First-principles data

HSE06 run on ordered Al0.5Ga0.5N (space group R-3m) finished: calculated smallest direct gap = 4.258 eV
PBEsol run on sphalerite-type cadmium selenide, +1% isotropic strain within the (001) plane finished: calculated smallest direct gap = 0.420 eV; vs observed: unstrained CdSe (sphalerite, F-43m): band gap 1.7 eV (300 K, direct)
r²SCAN run on w-BN (space group P63mc), -1.2% biaxial strain in the (10-10) plane finished: calculated smallest direct gap = 8.860 eV; vs observed: BN (hexagonal layered, P63/mmc): smallest direct gap 6.36 eV (film, 300 K, photocurrent excitation spectroscopy)
GW (G₀W₀@PBE) run on rock-salt lead telluride (space group Fm-3m) finished: calculated smallest direct gap = 0.938 eV; vs observed: smallest direct gap 0.32 eV (rocksalt, 300 K)
GLLB-SC run on chalcopyrite NaPN2, +4.5% (001) biaxial strain, out-of-plane dimension fixed finished: calculated smallest direct gap = 7.269 eV
LDA run on WSnAg2O6 (space group R-3) finished: calculated smallest direct gap = 1.945 eV
r²SCAN run on Zn2CaSb2 (space group P-3m1) (remark: doubtful: the gap is so narrow that the bands may be crossed or inverted) finished: calculated smallest direct gap = 0.115 eV; vs observed: band gap 0.26 eV (polycrystal, thermal gap from the Seebeck maximum)
GW (G₀W₀@PBE) run on ordered InP0.5As0.5 (space group P3m1) finished: calculated smallest direct gap = 0.584 eV
HSE06@PBE run on NaNCO (space group R3m), at 5 GPa finished: calculated smallest direct gap = 6.312 eV
HSE06@PBE run on rutile germanium dioxide (space group P42/mnm) finished: calculated smallest direct gap = 3.415 eV; vs observed: band gap 4.68 eV (rutile)
r²SCAN run on K3OI (space group Pm-3m), at 6 GPa finished: calculated smallest direct gap = 2.141 eV
GLLB-SC run on vacancy-ordered double perovskite cesium hexachlorostannate (space group Fm-3m), -1% isotropic strain within the (001) plane finished: calculated smallest direct gap = 4.984 eV; vs observed: unstrained Cs2SnCl6 (Fm-3m): optical gap 4.89 eV (powder, diffuse reflectance)
SCAN run on ordered Ga0.25Al0.75N (space group P-4m2), uniaxial [001] strain of +3% finished: calculated smallest direct gap = 3.818 eV; vs observed: Ga0.25Al0.75N (alloy, P63mc): band gap 5.2 eV (film, doped, 295 K, photoluminescence)
HSE06@PBE run on zinc-blende CdTe (space group F-43m) finished: calculated smallest direct gap = 1.459 eV; vs observed: band gap 1.49 eV (zincblende, 298 K, direct)
PBE0@PBE run on Cd4Mg2S3Te3 (space group P3m1) finished: calculated smallest direct gap = 1.758 eV
HSE06@PBE run on ordered Ga0.75In0.25N (space group Cm), (0 1 0) surface plane, d_slab = 5.0 Å finished: calculated smallest direct gap = 1.833 eV; vs observed: Ga0.75In0.25N (alloy, P63mc): band gap 2.55 eV (film, 105 nm, 295 K, optical transmission)
LDA run on ZnTe (space group F-43m), -3.6% biaxial strain in the (001) plane, other dimensions held finished: calculated smallest direct gap = 1.409 eV; vs observed: unstrained ZnTe (F-43m): band gap 2.28 eV (298 K)
LDA run on Ca3PCl3 (space group Pm-3m), -1.5% isotropic strain within the (001) plane finished: calculated smallest direct gap = 1.485 eV
PBEsol run on In4GaP5 (space group Imm2), -2.4% uniaxial strain along [001] finished: calculated smallest direct gap = 0.694 eV; vs observed: unstrained Ga0.2In0.8P (alloy, F-43m): band gap 1.54 eV (single crystal, 300 K, direct, absorption)
HSE06@PBE run on LiI (space group Fm-3m), +1.5% biaxial strain in the (001) plane, other dimensions held finished: calculated smallest direct gap = 5.300 eV; vs observed: unstrained LiI (NaCl structure, Fm-3m): band gap 6.1 eV
GW (G₀W₀@PBEsol) run on α-quartz SiO2 (space group P3121) finished: calculated smallest direct gap = 9.180 eV; vs observed: SiO2 (P42/mnm): optical gap 8.75 eV (single crystal, 290 K, optical absorption threshold)
rSCAN run on cooperite (platinum(II) sulfide) finished: calculated smallest direct gap = 0.689 eV; vs observed: optical gap 0.8 eV (300 K, direct)
r2SCAN+D4 run on antimony trisulfide (space group P-3m1) finished: calculated smallest direct gap = 0.514 eV; vs observed: Sb2S3 (Pnma): smallest direct gap 1.72 eV (single crystal, optical absorption)
HSE06@PBE run on WHfO5 (space group I4mm) finished: calculated smallest direct gap = 3.268 eV
HSE06@PBE run on vacancy-ordered double perovskite rubidium hexabromostannate (space group Fm-3m) finished: calculated smallest direct gap = 2.211 eV
GFN1-xTB (tight binding) run on silicon carbide (space group P3m1), -0.75% isotropic strain within the (0001) plane finished: calculated smallest direct gap = 2.122 eV; vs observed: unstrained SiC (cubic, F-43m): smallest direct gap 6.0 eV (300 K)
HSE06 run on antiperovskite Ca3NSb, uniaxial [001] strain of +3.6% finished: calculated smallest direct gap = 1.018 eV
r2SCAN+D4 run on ordered In0.5Al0.5N (space group R3m) finished: calculated smallest direct gap = 1.266 eV; vs observed: In0.5Al0.5N (alloy, wurtzite, P63mc): optical gap 2.56 eV (film, sputtered on sapphire, degenerate n-type 10^20-10^21 cm-3, Burstein-Moss shifted)
PBEsol+D3 run on HgCd2SSe2 (space group I-4m2) finished: calculated smallest direct gap = 0.247 eV
PBE+rVV10L run on Sc3In3AlN7 (space group Cm), +3% biaxial strain in the (001) plane, other dimensions held finished: calculated smallest direct gap = 1.192 eV
HSE06 run on NaH (space group Fm-3m), (110) surface, 6.8 Å film finished: calculated smallest direct gap = 4.357 eV
HSE03 run on ScAgO2 (space group P63/mmc) finished: calculated smallest direct gap = 3.976 eV